With r2SCAN+rVV10, we obtain for C12H13N3O (P-1) a Pugh ratio (K/G) of 2.24, a speed of sound (longitudinal) of 3.79 km/s, a shear wave velocity of 2.00 km/s, a mean sound speed of 2.24 km/s, a θ_Debye of 322 K and an amorphous limit of the lattice thermal conductivity of 1.0 W m-1 K-1.
With HSE, we obtain for Ti_Zr in monoclinic O2Zr (P21/c) (remark: the host may rearrange around Ti_Zr(+2)) an E(1+/2+) - E_VBM of 0.23 eV and an E_CBM - E(1+/2+) of 4.98 eV.
With r²SCAN, we obtain for La4Zn3O9 (Pnma) a La 5d electron count per atom (filled states) of 1.2, a band center ε_5d − E_VBM of occupied La states of -3.96 eV, a La 4f electron count per atom (filled states) of 0.2, a band center ε_4f − E_VBM of occupied La states of -3.06 eV, a Zn 3d electron count per atom (filled states) of 9.9 and a band center ε_3d − E_VBM of occupied Zn states of -5.89 eV.
Calculations on V_Na in Ag3F6Na3O6W2 (R-3) (3a site at (0, 0, 0)) with r2SCAN with HSE06 band edges (remark: further charges may be stable) yield a number of unpaired electrons in the 0 charge state of 1 and a number of unpaired electrons in the -1 charge state of 0.00.
Calculations on Ca3In2Mg (Cmmm) with r²SCAN yield a CIE 1976 lightness of 81, an a* coordinate in CIELAB color space of -2, a color parameter b* of -1 and a CIELAB chroma C* of 2.
With r²SCAN, we obtain for CaGaPbPt2 (P4/nmm) an average volume per atom of 21.1 A^3/atom.
With r²SCAN, we obtain for PdRhSn (Pnma) an elastic constant C44 of 54.2 GPa, an elastic constant C55 of 26.6 GPa and an elastic constant C66 of 34.5 GPa.
With r²SCAN, we obtain for Y2NiPt4Al3 (P-4m2) an elastic constant C11 of 179 GPa, an elastic constant C12 of 132 GPa, an elastic constant C13 of 120 GPa, an elastic constant C33 of 196 GPa, an elastic constant C44 of 41.8 GPa and an elastic constant C66 of 69.6 GPa.
With r2SCAN+U, we obtain for CrFrMo2O8 (P-3m1) a splitting between the top valence band and the next same-spin band of 0.04 eV.
With r2SCAN+U, we obtain for Pb2TiVO6 (I4mm) a V 3d electron count per atom (filled states) of 3.0, a band center ε_3d − E_VBM of occupied V states of -3.53 eV, an O 2p electron count per atom (filled states) of 4.9 and a band center ε_2p − E_VBM of occupied O states of -3.66 eV.
Calculations on Ga3Al3P4N2 (P3m1) (-3.6% biaxial strain in the (11-20) plane) with PBE0 yield a calculated bandgap of 1.37 eV.
Calculations on V_Zr^0 in CN2Zr6 (P-31m) (relative to the pure elements, supercell of 27 atoms) with TM (remark: doubtful: it includes the strain energy of another functional's geometry) yield a formation energy of 4.23 eV.
Calculations on O vacancy in Te4O9 (R-3) (site 18f at 0.02 0.17 0.26, in equilibrium with the phases into which the crystal would decompose) with r2SCAN+rVV10 with HSE06 band edges (remark: further charges may be stable) yield an E_form (E_F at midgap) of 1.32 eV.
Calculations on AgBaNdS3 (Cmcm) with HSE (remark: 4f levels left out) yield a calculated bandgap of 2.43 eV.
Calculations on C6H2B2Cl2O4 (P-1) (P = 6 GPa) with MACE-MPA-0+D3(BJ) (machine-learned potential) (remark: without LO-TO splitting) yield a highest Γ-point phonon frequency of 3306 cm^-1.
Calculations on CsHf6O2(CN2)3F15 (Cm) with r2SCANh yield a formation energy per atom of -2.93 eV atom⁻¹.
With r²SCAN, we obtain for Mn4NbPt15 (P4/mmm) a Mn-projected spin moment magnitude from a calculation with spin-orbit coupling of 4.09 μ_B and a total spin mag. moment incl. SO coupling of 18.61 μB per formula unit.
With r²SCAN, we obtain for Ir3Th7 (P63mc) an average volume per atom of 27.7 A^3/atom.
Calculations on CoF3Rb (Cmcm) with r2SCAN+U and HSE06 yield a high-frequency relative permittivity of 2.30, an ionic contribution to the dielectric constant of 4.12, a n of 1.52, a refractive index anisotropy (Δn) of 0.009, a below-gap reflectance of 0.042 and an optical polarizability of 5.26 Å³ per formula unit. Experimentally, CoF3Rb (Pm-3m) has an electronic permittivity of 2.18 (infrared reflectivity fit) and a refractive index of 1.504 (powder, at 589 nm, grain immersion).
With r2SCAN+U, we obtain for AgCl8Li2Pu (P-1) a principal EFG component V_zz at the Li site of 0.072 ×10²¹ V/m², a (V_xx − V_yy)/V_zz at the Li site of 0.11, a magnitude of the Li quadrupole coupling constant of 0.070 MHz, a Li NQR frequency ν_NQR (highest line) of 0.035 MHz, a principal EFG component V_zz at the Ag site of -4.97 ×10²¹ V/m² and a (V_xx − V_yy)/V_zz at the Ag site of 0.25.
Calculations on rhombohedral As(0001)/fcc Cu(111) with r2SCAN+rVV10 yield an interfacial work of separation of 1.39 J m-2, a shortest interatomic distance across the interface of 2.34 Å and a work function difference (As minus Cu) of -0.448 eV.
With r²SCAN, we obtain for In3Pt2Sr2 (C2/m) a hyperbolic window width of 0.00 eV and a mean imaginary part of the interband dielectric function from 800 to 2500 nm of 32.
Calculations on BiI10InO30Rb4 (C2) (spin-paired calculation) with r2SCANh yield a calculated minimum direct band gap of 4.40 eV and a crystal density of 5.11 g/cm3.
Calculations on Gd3Fe4CmO12 (Pm) with r2SCAN+U yield an E_hull of 1 meV per atom, a crystal density of 8.10 g/cm3, a total moment μ_tot of 0.00 μB per formula unit and a ΔE_f with SOC of -2.786 eV atom⁻¹.
Calculations on HgPdSm (P-62m) with r²SCAN yield an unscreened plasma energy of the conduction electrons of 3.50 eV, a lowest unscreened intraband plasma energy over electric-field directions of 3.03 eV, an energy of the lowest-lying plasmon of 10.50 eV, a quasi-static Q_LSPR (−ε_1/ε_2) at 633 nm of 0.11, an α_s (opaque sample) of 41 % and a luminous transmittance of a 10 nm thick film of 32 %.
With r2SCAN+rVV10, we obtain for AsLaSe (P21/m) a principal EFG component V_zz at the La site of 4.31 ×10²¹ V/m², a (V_xx − V_yy)/V_zz at the La site of 0.79, a magnitude of the La quadrupole coupling constant of 21.5 MHz, a La NQR frequency ν_NQR (highest line) of 4.29 MHz, a principal EFG component V_zz at the As site of -33.3 ×10²¹ V/m² and a (V_xx − V_yy)/V_zz at the As site of 0.30.
Calculations on NiPd4 (R-3m) with HSE yield a calculated bandgap of 0.00 eV.
With r²SCAN, we obtain for Mo4Ta2TiW2 (C2/m) an absorptive part of the interband relative permittivity at 3 eV of 22 and an absorptive part of the interband relative permittivity at 5 eV of 21.
With r²SCAN, we obtain for Al9Co3La2 (C2/c) a principal EFG component V_zz at the La site of 1.04 ×10²¹ V/m², a (V_xx − V_yy)/V_zz at the La site of 0.48, a magnitude of the La quadrupole coupling constant of 5.17 MHz and a La NQR frequency ν_NQR (highest line) of 1.08 MHz.
With GGA-PBEsol, we obtain for AgAuBaMg2 (I4mm) a formation energy per atom of -0.41 eV atom⁻¹.
With r2SCAN+rVV10 with HSE06 band edges, we obtain for S vacancy in Cs2Ni3S4 (P63/mmc) (site 4e at 0 0 0.15) a number of unpaired electrons in the +1 charge state of 1, a number of unpaired electrons in the 0 charge state of 0.00 and a number of unpaired electrons in the -1 charge state of 1.
Calculations on Li3S4Sb (I-42m) with r²SCAN yield a magnitude of the S quadrupole coupling constant of 34.3 MHz and a S NQR frequency ν_NQR (highest line) of 17.2 MHz.